formula; space group; case; method; remark; result; experiment
Na2Co5Mo4O16Cl4; P-1, triclinic; -; r2SCAN+U shifted to the HSE06 gap; -; "long-wavelength index of refraction 1.99; electronic part of the relative permittivity (εel) 3.97; 589 nm refractive index 2.05; Δn (long-wavelength limit) 0.006; double refraction for 589 nm light 0.004; V-number 21"; -
Nb3Fe8Cu; R3m, rhombohedral; -; HSE06; -; calculated band-gap energy 0.00 eV; -
ZrGeO4; I41/a; Al on Ge's site; r2SCAN with HSE06 band edges; -; "unpaired-spin count for q = +2 1; unpaired-spin count for q = 0 1; unpaired-spin count for q = -1 0.00"; -
Ni5SnO4(BO3)2; Pnma, orthorhombic; -; r2SCAN+U; -; Curie-Weiss temperature θCW -36 K; -
melt-quenched amorphous Co89Ta11; -; -; r2SCAN; "a learned potential made the glass; some cells are partly ordered"; "harmonic vibrational heat capacity per unit mass at 500 K 0.335 J/(g K); harmonic vibrational heat capacity per unit mass at 600 K 0.338 J/(g K)"; -
La2Ir4GaSi3; P-4m2; -; r2SCAN; -; "electric field gradient (EFG) Vzz at lanthanum nuclei 6.21 ×10²¹ V/m²; ηQ(La) 0.33; abs(CQ) for La 30.9 MHz; highest nuclear quadrupole resonance frequency of lanthanum 6.55 MHz; electric field gradient (EFG) Vzz at gallium nuclei -2.44 ×10²¹ V/m²; ηQ(Ga) 0.00"; -
Fe5Al3; Cmmm, orthorhombic; -; r2SCAN; -; net magnetic moment μ 1.49 μB per atom; -
C22H24S2; P-1, triclinic; -; r2SCAN+D3(BJ); -; mean atomic volume 9.1 A^3/atom; volume = 9.79 Å³/atom (300 K, diffraction)
W3MoS8; P-6m2, hexagonal; at 300 K; r2SCAN+rVV10; -; "percentage ratio of third-order to harmonic forces under classical thermal sampling 12; four-phonon scattering as a percentage of all scattering of heat-carrying phonons 5; 100 × κC/(κP + κC) 0.00"; -
TmZrN2; R-3m, rhombohedral; -; r2SCAN; -; mean atomic volume 12.7 A^3/atom; -
antifluorite dimagnesium carbide; -; -; r2SCAN+SOC; The undoped crystal's own electrons and holes change the coefficient by 10 μV/K or more up to 10¹⁸ per cm³ at 900 K, and the second set's often at heavier doping and lower temperature too. Those values hang on the gap, and on giving electrons and holes the same relaxation time. r2SCAN usually makes a gap too narrow. HSE06 gives these bands a gap of 1.39 eV; "intrinsic Seebeck coefficient at 600 K with DOS scattering -918 μV K⁻¹; intrinsic Seebeck coefficient at 900 K with DOS scattering -620 μV K⁻¹"; -
Mg(BF4)2 (magnesium tetrafluoroborate); C2/m, monoclinic; -; r2SCAN+rVV10; -; "hole mass 2° off the bc-plane normal 10 m0; effective mass of holes in the b direction 14 m0; hole effective mass mh* at 2° from [001] 29 m0"; -
BaAgAl2Sn; I4mm, tetragonal; -; r2SCAN; -; "elastic stiffness constant C11 87.6 GPa; elastic stiffness constant C12 34.1 GPa; elastic stiffness constant C13 39.9 GPa; elastic stiffness constant C33 76.8 GPa; elastic stiffness constant C44 38.6 GPa; elastic stiffness constant C66 33.4 GPa"; -
Ba5Ti2As6; Pbam; -; r2SCAN+rVV10; -; "Ba 5p orbital occupancy per atom 6.0; DOS-weighted average of E − E_VBM over occupied Ba 5p states -13.25 eV; Ti 3d orbital occupancy per atom 2.7; DOS-weighted average of E − E_VBM over occupied Ti 3d states -1.56 eV; As 4s orbital occupancy per atom 1.8; DOS-weighted average of E − E_VBM over occupied As 4s states -9.54 eV"; -
Ru3Pt3Ga; P4mm, tetragonal; -; r2SCAN; -; net magnetic moment μ 0.00 μB per atom; -
AlPSnS; P3m1, trigonal; -; HSE06+D3; -; "elastic modulus C33 23.65 GPa; elastic modulus C44 6.04 GPa; polycrystalline Poisson's ratio ν (Hill average) 0.252"; -